Computed values

rhombohedral RbLaS2(10-14) deposited on orthorhombic ScAlN2(100) [wurtzite (11-20)]
functional: r2SCAN+rVV10
work of separation: 0.86 J/m²
shortest distance across: 2.39 Å
interface dipole: 0.52 eV

hexagonal BN, beryllium–hydrogen defect pair (Be_B–H_i)
functional: HSE06
binding energy (positive if they attract) (Fermi level at the valence band's top): 1.17 eV
binding energy (positive if they attract) (Fermi level at mid-gap): 1.85 eV
binding energy (positive if they attract) (Fermi level at the conduction band's bottom): -0.51 eV
binding energy (positive if they attract) (between neutral defects): 4.78 eV

WMo6 in I4/mmm
functional: HSE06
theoretical band gap: 0.0 eV

C14H26CdN2O12 in P-1
functional: r2SCAN+rVV10 shifted to the HSE06 gap
refractive index at long wavelengths: 1.67
electronic permittivity: 2.80
refractive index at 589 nm: 1.71
birefringence at long wavelengths: 0.331
birefringence at 589 nm: 0.374
Abbe number: 25

Hf2As in I4/mmm
functional: HSE06
remark: doubtful: it includes the strain energy of another functional's geometry
formation energy: -0.6 eV per atom

Ag2 Au1 in Immm
functional: PET-OMat-S (machine-learned potential)
formation energy: -0.1 eV per atom

Ba2 Cu3 O8 Pb2 Y1 in P222_1
functional: r2SCAN
energy above hull: 1 meV/atom
cohesive energy: 4.93 eV/atom
density: 7.46 g/cm³
formation energy with spin-orbit coupling: -1.884 eV/atom

Hf1 I4 in C2/c, holmium-for-hafnium substitution (HoHf), in the growth limit that most favours this defect
functional: r2SCAN+rVV10 with HSE06 band edges
remark: further charges may be stable
formation energy with Fermi level in mid gap: 1.25 eV

SrMnS2 in Cmcm
functional: r2SCAN
magnetic moment: 0.0 μB per atom

Au7 Pd1 in Fm-3m
functional: PBEsol
density of states within about 0.4 eV of the Fermi level: 0.304 states/eV per atom

As2 Mn3 in C2/m
functional: r2SCAN
electrons per atom (filled shells, Mn 3d): 5.5
band centre from the Fermi level (filled shells, Mn 3d): -3.51 eV
electrons per atom (filled shells, As 4s): 1.7
band centre from the Fermi level (filled shells, As 4s): -11.70 eV
electrons per atom (filled shells, As 4p): 4.3
band centre from the Fermi level (filled shells, As 4p): -3.77 eV

NbPt7 in Fm-3m
functional: PBEsol+DMFT
largest lasting moment of a d shell in the paramagnet: 0.087 μB
largest instantaneous moment of a d shell: 1.710 μB
mass enhancement of the quasiparticles: 1.011

Ba2NH in P-3m1
functional: PBEsol on HSE06 bands with spin–orbit coupling
electron mobility at 300 K (mean over directions): 56.39 cm²/(V s)
electron mobility at 300 K (in the basal plane): 60.98 cm²/(V s)
electron mobility at 300 K (along c): 47.22 cm²/(V s)

BaBiSe2F in P4/nmm
functional: PBEsol
electron effective mass: 0.14 electron masses

O6 Sb2 W1 in Aea2
functional: r2SCAN
volume: 14 Å³ per atom
observed: O6 Sb2 W1 (P-1): volume 14.04 Å³/atom (295 K, diffraction)

Ba2Pd4Zn3In in P-4m2
functional: r2SCAN
plasma frequency: 3.74 eV
rms Fermi velocity: 4.97 ×10⁵ m/s
resistivity times mean free path: 19.6 ×10⁻¹⁶ Ω m²
lowest plasma frequency: 2.82 eV
highest plasma frequency: 4.13 eV
resistivity times mean free path along best axis: 16.4 ×10⁻¹⁶ Ω m²